Simulation summary

With PBEsol, we obtain for trigonal TaHf2C3 (space group P-3m1) a cell volume per atom of 11.7 Å³ per atom.

With r2SCAN, we obtain for hexagonal SiO2 (space group P63/mmc) a calculated density of 1.58 g/cm3, a formation energy ΔEcp relative to the most competing phases of 42 meV per atom and a cohesive energy (E_coh) of 6.43 eV atom⁻¹. Experiment gives SiO2 (cristobalite) a cohesive energy of 1845 kJ/mol. Experiment gives SiO2 (hexagonal quartz-like) a density of 2.65 g/cm³.

With PBEsol, we obtain for L21 AlPd2Zr a unit-cell parameter a of 6.385 Å, a calculated density of 8.447 g/cm3 and an avg. NN distance rNN of 2.765 Å. In experiments on it, a = 6.394 Å (polycrystal, powder X-ray diffraction).

With HSEsol, we obtain for monoclinic YKSiS4 (space group P21) a magnetic moment of 0.00 μB/atom.

With r2SCAN, we obtain for cubic Mn3GeC (space group Pm-3m) (no spin) a cell volume per atom of 10.5 Å³ per atom. In the lab, Mn3GeC (I4/mcm) shows a volume of 11.68 Å³/atom (diffraction).

Calculations on trigonal ScAgP2S6 (space group P-31c) with HSE06 yield a calculated minimum direct energy gap of 3.06 eV.

Calculations on Mn2Ni4AlSi (space group R-3m) with r2SCAN yield a formation energy per atom of -0.47 eV atom⁻¹.

Calculations on a sheet of CrI3 (space group P3112) (1 layer) with PBE+D3(BJ) yield a cleaving energy of 0.27 J/m2.

With MACE-MPA-0 (machine-learned potential), we obtain for tetragonal ZnLi2OSe (space group P4/mmm) (+2.4% uniaxial strain along [100]) a wavenumber of the lowest-lying optical phonon at the Brillouin zone centre (negative if imaginary) of -100.9 1/cm.

Calculations on a sheet of orthorhombic Sb2Te3 (space group Pnma) (2 layers) with MACE-MPA-0+D3(BJ) (machine-learned potential) yield a cleaving energy of 0.54 J/m2.

Calculations on tetragonal Zn2SiS4 (space group I-4) with HSE06 yield a formation energy per atom of -0.84 eV atom⁻¹.

Calculations on MgGaAlSe4 (space group I-4) (at 4 GPa) with PBEsol yield a static dielectric constant ε0 of 9.2.

Calculations on monoclinic TlCsF2 (space group C2/c) with r2SCAN+rVV10 yield a pressure coefficient of the mean refractive index of 30.22 10⁻³ per GPa, a maximum stress-optic constant C of 26.4 per TPa, a maximum M2 (longitudinal acoustic mode) of 38.6 10⁻¹⁵ s³/kg and a maximum n⁷p²/(ρv) for Brillouin scattering of 270.2 10⁻⁹ m² s/kg.

Calculations on trigonal Ti2ZrN3 (space group P-3m1) with PBEsol yield a cell volume per atom of 10.1 Å³ per atom.

With r2SCAN, we obtain for the (1 0 0) surface of orthorhombic ordered Mg0.5Zn0.5O (space group Cmmm) (15.5 Å film) a γ_surf of 3.19 J/m2.

Calculations on tetragonal NbHfGe2 (space group P4/mmm) with PBE yield a formation energy per atom of -0.33 eV atom⁻¹.

With GW (G₀W₀@r2SCAN), we obtain for tetragonal Cd7Te6Br2 (space group P-4m2) (start: r²SCAN) a calculated bandgap energy of 1.94 eV.

Calculations on orthorhombic AgClF (space group Pmmn) with r2SCAN+rVV10 yield a maximum atomic magnetic moment μ_max of 0.46 μ_B, a spontaneous magnetization of 0.00 T and a min(E_non-FM) − EFM of -3.4 meV per magnetic atom.

With r2SCAN, we obtain for orthorhombic AlMn6V3Si2 (space group Immm) a shear modulus μ of 75 GPa and an elastic modulus (E) of 184 GPa.

With r2SCAN, we obtain for ThGeH (space group Cmcm) a calculated density of 9.80 g/cm3, a formation energy ΔEcp relative to the most competing phases of -9 meV per atom, a cohesive energy (E_coh) of 4.76 eV atom⁻¹ and a DOS at the Fermi level of 0.43 per eV per atom.

Calculations on the (111) surface of W5B2 (space group Cmmm) with r2SCAN yield a vacuum work function of 4.95 eV.

With r2SCAN+rVV10, we obtain for orthorhombic AgCsO2 (space group Cmcm) a cell volume per atom of 23.2 Å³ per atom.

With r2SCAN, we obtain for Cu3Al5 (space group F-43m) a calculated density of 4.33 g/cm3, a cohesive energy (E_coh) of 3.88 eV atom⁻¹ and a DOS at the Fermi level of 0.273 per eV per atom.

Calculations on Ti2H (space group Pmmm) with r2SCAN (remark: the magnetic order is undecided) yield a maximum atomic magnetic moment μ_max of 0.28 μ_B, a spontaneous magnetization of 0.00 T and an absolute DOS spin polarization at EF of 0.0 %.